zirconium vanadium silicide ZrVSi2 (space group P4/mmm) | PW91 | average DOS within approximately ±0.2 eV of the Fermi level: 0.757 states/eV per atom | average band velocity magnitude at E_F: 2.943 10⁵ m/s
δ′-LiAl3 (space group Pm-3m) | revTPSS | average DOS within approximately ±0.2 eV of the Fermi level: 0.323 states/eV per atom | average band velocity magnitude at E_F: 11.54 10⁵ m/s
Pt2Se3Te (space group P3m1) | PBE+D3(BJ) | average DOS within approximately ±0.2 eV of the Fermi level: 0.312 states/eV per atom
Li2PdIn intermetallic (space group F-43m) | GGA-PBEsol | average DOS within approximately ±0.2 eV of the Fermi level: 0.366 states/eV per atom | average band velocity magnitude at E_F: 8.951 10⁵ m/s | Hill shear modulus: 22.58 GPa | polycrystalline Young's modulus (Hill): 61.01 GPa | c11: 78.99 GPa | c12: 62.99 GPa
shandite-type Ni3Sn2S2, under biaxial strain of +1.5% in the (0001) plane | r²SCAN | average DOS within approximately ±0.2 eV of the Fermi level: 0.427 states/eV per atom | energy relative to the unstrained structure: 2.907 meV per atom | mean in-plane stress (negative in compression): 1.862 GPa
B2 CaCd (space group Pm-3m) | GGA-PBEsol | average DOS within approximately ±0.2 eV of the Fermi level: 0.640 states/eV per atom | average band velocity magnitude at E_F: 7.037 10⁵ m/s | Hill shear modulus: 20.92 GPa | polycrystalline Young's modulus (Hill): 52.65 GPa | c11: 50.39 GPa | c12: 29.27 GPa
hcp rhenium (space group P63/mmc), under biaxial strain of -3% in the (10-10) plane | GGA-PBEsol | average DOS within approximately ±0.2 eV of the Fermi level: 0.872 states/eV per atom | Drude plasma energy ħω_p averaged over directions: 7.899 eV | ρ_0λ averaged over transport directions: 5.319 10⁻¹⁶ Ω m² | energy relative to the unstrained structure: 60.99 meV per atom | mean in-plane stress (negative in compression): -23.25 GPa
rock-salt hafnium mononitride, under biaxial strain of -2.4% in the (110) plane | GGA-PBEsol | average DOS within approximately ±0.2 eV of the Fermi level: 0.287 states/eV per atom | average band velocity magnitude at E_F: 11.09 10⁵ m/s | Drude plasma energy ħω_p averaged over directions: 9.428 eV | ρ_0λ averaged over transport directions: 6.433 10⁻¹⁶ Ω m² | energy relative to the unstrained structure: 22.85 meV per atom | mean in-plane stress (negative in compression): -14.15 GPa [experiment: HfN (Fm-3m): plasma energy 7.3 eV (film, 295 K, Drude-Lorentz fit to published optical spectra)]
MnFePtCo intermetallic (space group P4mm), -4.5% [001] uniaxial strain | GGA-PBEsol | average DOS within approximately ±0.2 eV of the Fermi level: 0.739 states/eV per atom | spin polarization ratio near the Fermi energy: -53.79 % | maximum atom-resolved spin moment: 3.413 μ_B
indium gold palladium antimonide InAuPdSb (space group P3m1), using the InAuCuSb cell parameters | r²SCAN | average DOS within approximately ±0.2 eV of the Fermi level: 0.399 states/eV per atom | average band velocity magnitude at E_F: 7.907 10⁵ m/s
tungsten silicide WSi (space group Pm-3m), using the RuSi cell parameters | WC | average DOS within approximately ±0.2 eV of the Fermi level: 0.948 states/eV per atom | average band velocity magnitude at E_F: 5.341 10⁵ m/s
rock-salt scandium phosphide | GGA-PBEsol | average DOS within approximately ±0.2 eV of the Fermi level: 0.132 states/eV per atom | Hill shear modulus: 66.18 GPa | polycrystalline Young's modulus (Hill): 163.9 GPa | c11: 241.3 GPa | c12: 35.80 GPa | c44: 48.93 GPa
TaMo2 intermetallic (space group I4/mmm), using the WMo2 cell parameters | GGA-PBEsol | average DOS within approximately ±0.2 eV of the Fermi level: 0.423 states/eV per atom | average band velocity magnitude at E_F: 8.154 10⁵ m/s | Hill shear modulus: 129.0 GPa | polycrystalline Young's modulus (Hill): 338.5 GPa | c11: 510.8 GPa | c12: 194.0 GPa
body-centered cubic metallic lithium, under biaxial strain of -4.5% in the (001) plane | optB88-vdW | average DOS within approximately ±0.2 eV of the Fermi level: 0.494 states/eV per atom | average band velocity magnitude at E_F: 8.088 10⁵ m/s | Drude plasma energy ħω_p averaged over directions: 6.675 eV | in-plane Drude plasma frequency: 6.695 eV | Drude plasma frequency for light polarized along c: 6.633 eV | ρ_0λ averaged over transport directions: 9.375 10⁻¹⁶ Ω m² [experiment: unstrained Li (Im-3m): plasma energy 6.4 eV (Drude fit to optical data)]
calcium germanide CaGe (space group Cmcm), using the CaSi cell parameters | GGA-PBE | average DOS within approximately ±0.2 eV of the Fermi level: 0.432 states/eV per atom | average band velocity magnitude at E_F: 4.159 10⁵ m/s
niobium boride Nb2B (space group P-3m1), using the Nb2C cell parameters | GGA-PBEsol | average DOS within approximately ±0.2 eV of the Fermi level: 0.614 states/eV per atom | average band velocity magnitude at E_F: 4.164 10⁵ m/s | Drude plasma energy ħω_p averaged over directions: 4.857 eV | in-plane Drude plasma frequency: 5.338 eV | Drude plasma frequency for light polarized along c: 3.711 eV | ρ_0λ averaged over transport directions: 9.767 10⁻¹⁶ Ω m²